Computed values

crystal; symmetry; case; measured; theory; remark; result
Y14Cu2P6S7; R-3m, #166; -; -; r2SCAN, from the optical spectrum; -; ωp,intra 3.55 eV
NaCrSi2O6; C2/c; -; ordered moment 2.3 μB (for Cr); r2SCANh; -; μ_spin(Cr) 2.42 Bohr magnetons
RbPuSnSe3; P21/m, #11; -; -; HSE; -; calculated minimum direct band gap 1.48 eV
BiXeF9; P-1, #2; -; density 4.69 g/cm³ (single crystal, calculated from X-ray cell, X-ray diffraction); r2SCAN+rVV10; -; "shear modulus 10.6 GPa; Young modulus 26.9 GPa; Poisson's ratio 0.26; mass density 5.16 g/cm^3; B 18.1 GPa; universal elastic anisotropy index 1.2"
NbSe2(0001) [P63/mmc] deposited on ZnV2O6(201) [C2/m]; -; -; -; r2SCAN+rVV10; this method failed a lab check: work of separation; separation work 0.260 J m-2
LuCr2Zn4; I4/mmm, #139; -; -; r²SCAN; -; "shear modulus 69 GPa; Young modulus 167 GPa"
SrIr2P2; P3221, #154; -; -; HSE; -; calculated minimum direct band gap 0.62 eV
Zr2TiNi4Sb4; I-42m, #121; -; -; r²SCAN; -; "elastic tensor component C11 219 GPa; elastic tensor component C12 70.4 GPa; elastic tensor component C13 68.6 GPa; elastic tensor component C33 220 GPa; elastic tensor component C44 62.6 GPa; elastic tensor component C66 69.4 GPa"
ordered Mg0.25Zn0.75S; I-42m, #121; zinc antisite on the sulfur site (Zn_S); -; HSE; -; "(+/2+) defect level above the top of the valence band 2.03 eV; (+/2+) defect level below the bottom of the conduction band 1.59 eV; (0/+) defect level above the top of the valence band 2.15 eV; (0/+) defect level below the bottom of the conduction band 1.47 eV; (-/0) defect level above the top of the valence band 3.19 eV; (-/0) defect level below the bottom of the conduction band 0.43 eV"
Ag3SbS2Te2; C2, #5; -; -; r²SCAN; -; E_form -0.11 eV per atom
Sc9In3O2; P-3m1; -; -; Meep, on r2SCAN; -; "wire-grid polarizer extinction ratio at 365 nm 19.0 dB; WGP transmittance at 365 nm 64 %"
Ti3Nb2Si4; P21/c, #14; -; -; r²SCAN; -; "reflectance at 450 nm 45 %; reflectance at 550 nm 49 %; reflectance at 633 nm 54 %; reflectance at 650 nm 55 %"
Sr2Zn3(PO4)2(TeO3)2; P21/c; -; -; r²SCAN; -; "ΔE_hull 0.0 meV/atom; cohesive energy 4.76 eV per atom; mass density 4.83 g/cm^3; DFT+SOC formation energy -2.185 eV per atom"
AuCuSn2(10-10) surface; P-3m1, #164; 7.3 Å thin film; -; HSE; -; density of states N(E) averaged over approximately EF ± 0.2 eV 0.437 states/eV per atom
Au2In3; P63/mmc, #194; -; -; r²SCAN; -; "CIELAB lightness 91; colour parameter a* -2; b* 1; C* value in CIELAB color space 2"
KIrCl6; C2/c, #15; -; -; r2SCAN+rVV10; -; cell volume per atom 25.8 Å³ per atom
HfZrNi4; F-43m; -; -; GGA-PBEsol; -; B0 191 GPa
Pb3O4(110) [Pbam] deposited on ZrSiO4(100) [I41/amd]; -; -; -; r2SCAN+rVV10; -; "separation work 0.82 J m-2; closest atomic contact across the interface 2.02 angstrom; dipole potential step across the interface -1.41 eV"
Li2Cu2O(SO4)2; P42, #77; -; -; r²SCAN; -; "NN S–O separation 1.46 angstrom; NN Li–O separation 1.90 angstrom; NN Cu–O separation 1.92 angstrom"
Li15Pd4; I-43d, #220; -; -; r²SCAN; -; energy below which phonons contribute half of the electrical resistivity at 77 K 9.1 meV
AgGeSb; P63mc; -; -; r²SCAN; -; min. optical phonon freq. at Γ (imag. as negative) 29.49 cm-1
Sc3Zr3RuBi2; P-62m, #189; -; -; r²SCAN; -; "Sc local moment 0.17 Bohr magnetons; Zr local moment 0.12 Bohr magnetons; Ru local moment 0.14 Bohr magnetons"
TiHS; P-6m2, #187; u: 9.0, double counting: fixed, bands: r2scan, kelvin: 600; -; r2SCAN+DMFT at 600 K with U = 9 eV and a fixed double counting; -; minimum of the magnetic-ion character at the VBM and at the CBM (DMFT, 0 if gapless or if the gap is set by a wide band) 0.00 %
HfCo6Ga5; Cmmm, #65; -; -; HISS; -; "density of states N(E) averaged over approximately EF ± 0.4 eV 0.320 states/eV per atom; near-EF spin polarization -38.31 %; maximum spin magnetic moment on a single atom 1.443 Bohr magnetons"
BaCO3(101) [Pnma] deposited on ZnO(11-20) [P63mc], lattice match 2; -; -; -; r2SCAN+rVV10; -; "separation work 0.751 J m-2; closest atomic contact across the interface 1.98 angstrom; dipole potential step across the interface -1.22 eV"
Tl2Hg3Se4; C2/c, #15; -; optical gap 1.57 eV (at an unstated temperature); PBE0; -; calculated E_gap 2.67 eV
ScRhP; P21/m; -; -; r²SCAN; -; E_form -1.39 eV per atom
SnSbSe2Br; P21/m, #11; -; -; r2SCAN+rVV10; -; "ΔE_hull 52 meV/atom; cohesive energy 3.07 eV per atom; mass density 5.29 g/cm^3; DFT+SOC formation energy -0.428 eV per atom"
Ba2Ca2SbAsO; I4mm, #107; -; -; r2SCAN+rVV10 and r2SCAN; -; average ħω_LO 26 meV
film of TiSi2(010) [Cmcm] on InGaAs2(100) [P-4m2] [zincblende (110)]; -; -; -; r2SCAN+rVV10 with HSE06 band edges; this method failed a lab check: a barrier's change between two metals on one substrate; "n-type barrier height 0.05 eV; p-type barrier height 0.51 eV"
Hg3Zn2Al; Cmmm, #65; -; -; r²SCAN; doubtful: two programs disagree under PBEsol; b-axis length 15.45 angstrom
MgMo2O4; Fd-3m, #227; -; -; r2SCAN+U; -; "Pugh ratio (K/G) 3.68; P-wave velocity VP 6.26 km s⁻¹; transverse wave speed cT 2.80 km s⁻¹; average speed of sound 3.15 km s⁻¹; ΘD 409 K; theoretical minimum κL 1.3 W/m·K"